monoclinic Cu5F8 in C2/m / r²SCAN (remark: has imaginary modes; without LO-TO splitting) / highest-frequency Γ mode without LO–TO splitting: 456 1/cm
wurtzite SiGe, +1.2% shear strain between [11-20] and [0001] / PET-OMat-S (machine-learned potential) (remark: without LO-TO splitting) / highest-frequency Γ mode without LO–TO splitting: 398 1/cm; vs measured: Si0.5Ge0.5 (diamond-type random alloy, Fd-3m): highest zone-centre phonon 490 cm⁻¹ (film, 300 K, Raman scattering)
monoclinic Zr3S5Se in Cm / PET-MAD-S 1.6+D3(BJ) (machine-learned potential) (remark: without LO-TO splitting) / highest-frequency Γ mode without LO–TO splitting: 330 1/cm
LaCo4Al3 in R-3m, on the lattice of LaPt4Al3 / HSE (remark: without LO-TO splitting) / highest-frequency Γ mode without LO–TO splitting: 370 1/cm
Ag2GaAlTe4 in I-4 / r²SCAN+rVV10 (remark: without LO-TO splitting) / highest-frequency Γ mode without LO–TO splitting: 305 1/cm
rhombohedral In2PAs in R3m / GFN1-xTB (tight binding) (remark: without LO-TO splitting) / highest-frequency Γ mode without LO–TO splitting: 340 1/cm
tetragonal silver(II) oxide / r²SCAN (remark: without LO-TO splitting) / highest-frequency Γ mode without LO–TO splitting: 552 1/cm
Rb2YScSe4 in P2/m, -1.2% uniaxial strain along [001] / GGA-PBEsol (remark: without LO-TO splitting) / highest-frequency Γ mode without LO–TO splitting: 242 1/cm
Ba4Sb2O in I4mm / r²SCAN+rVV10 (remark: without LO-TO splitting) / highest-frequency Γ mode without LO–TO splitting: 216 1/cm
orthorhombic IrSm5LaSe2 in Amm2 / MACE-MPA-0 (machine-learned potential) (remark: without LO-TO splitting) / highest-frequency Γ mode without LO–TO splitting: 139 1/cm
Sc2PN in P4/mmm, at 1.5 GPa / HSE (remark: without LO-TO splitting) / highest-frequency Γ mode without LO–TO splitting: 459 1/cm
orthorhombic AgPd2Sr2 in Immm / HSE (remark: without LO-TO splitting) / highest-frequency Γ mode without LO–TO splitting: 148 1/cm
zircon-type lutetium orthovanadate in I41/amd, at 6 GPa / LDA (remark: without LO-TO splitting) / highest-frequency Γ mode without LO–TO splitting: 960 1/cm; vs measured: LuVO4 (I41/amd) at ambient pressure: highest zone-centre phonon 900 cm⁻¹ (single crystal, polarized micro-Raman spectroscopy)
trigonal Ag2SrTe2 in P-3m1 / HISS+SOC (remark: without LO-TO splitting) / highest-frequency Γ mode without LO–TO splitting: 128 1/cm
hexagonal K2Pb3C3O9F2 in P63/mmc / r²SCAN+rVV10 (remark: without LO-TO splitting) / highest-frequency Γ mode without LO–TO splitting: 1436 1/cm
tetragonal Al3Rh2Mn in P4/mmm, +1% biaxial strain in the (110) plane / GGA-PBEsol (remark: without LO-TO splitting) / highest-frequency Γ mode without LO–TO splitting: 400 1/cm
tetragonal Sn2Ir2Mg in P4/nmm / GGA-PBEsol (remark: without LO-TO splitting) / highest-frequency Γ mode without LO–TO splitting: 246 1/cm
monoclinic AgAs3O8 in C2/m / r²SCAN (remark: without LO-TO splitting) / highest-frequency Γ mode without LO–TO splitting: 963 1/cm
cubic OsFeSr2O6 in Fm-3m / r²SCAN+U (remark: has imaginary modes; without LO-TO splitting) / highest-frequency Γ mode without LO–TO splitting: 815 1/cm
monoclinic PbSi4O9 in C2 / MACE-MPA-0 (machine-learned potential) (remark: without LO-TO splitting) / highest-frequency Γ mode without LO–TO splitting: 1010 1/cm
rhombohedral Sc2OSeF2 in R-3m, on the lattice of Lu2OSeF2 / r²SCAN (remark: without LO-TO splitting) / highest-frequency Γ mode without LO–TO splitting: 607 1/cm
pyrite-type SiN2, +1% uniaxial strain along [110] / r²SCAN (remark: without LO-TO splitting) / highest-frequency Γ mode without LO–TO splitting: 1016 1/cm
triclinic Sn2Hg3Cs2S8 in P-1 / r²SCAN (remark: without LO-TO splitting) / highest-frequency Γ mode without LO–TO splitting: 352 1/cm
hexagonal AlAgZr in P-6m2, -1.5% uniaxial strain along [0001] / r²SCAN (remark: without LO-TO splitting) / highest-frequency Γ mode without LO–TO splitting: 307 1/cm
SrTiO3 in P21/m, +3% uniaxial strain along [001], other dimensions held / r²SCAN (remark: without LO-TO splitting) / highest-frequency Γ mode without LO–TO splitting: 836 1/cm; vs measured: unstrained SrTiO3 (cubic perovskite, Pm-3m): highest zone-centre phonon 546.1 cm⁻¹ (single crystal, 300 K, FTIR reflectivity)
orthorhombic SrBa2O3 in Immm / PBEsol+D3(BJ) (remark: without LO-TO splitting) / highest-frequency Γ mode without LO–TO splitting: 344 1/cm
monoclinic Al3GaAs4 in Pm / GGA-PBEsol (remark: without LO-TO splitting) / highest-frequency Γ mode without LO–TO splitting: 359 1/cm
cubic Sc2Pd2O7 in Fd-3m / r²SCAN (remark: without LO-TO splitting) / highest-frequency Γ mode without LO–TO splitting: 724 1/cm
tetragonal Au2Mn in I4/mmm / HSE (remark: without LO-TO splitting) / highest-frequency Γ mode without LO–TO splitting: 176 1/cm
hexagonal AlHf4C2Se in P-6m2 / PET-OMAD-S (machine-learned potential) (remark: without LO-TO splitting) / highest-frequency Γ mode without LO–TO splitting: 592 1/cm
orthorhombic CuZnLa2 in Amm2 / PET-OMat-S (machine-learned potential) (remark: without LO-TO splitting) / highest-frequency Γ mode without LO–TO splitting: 157 1/cm
trigonal In2B2P3As in P3m1 / PET-MAD-S 1.6 (machine-learned potential) (remark: without LO-TO splitting) / highest-frequency Γ mode without LO–TO splitting: 829 1/cm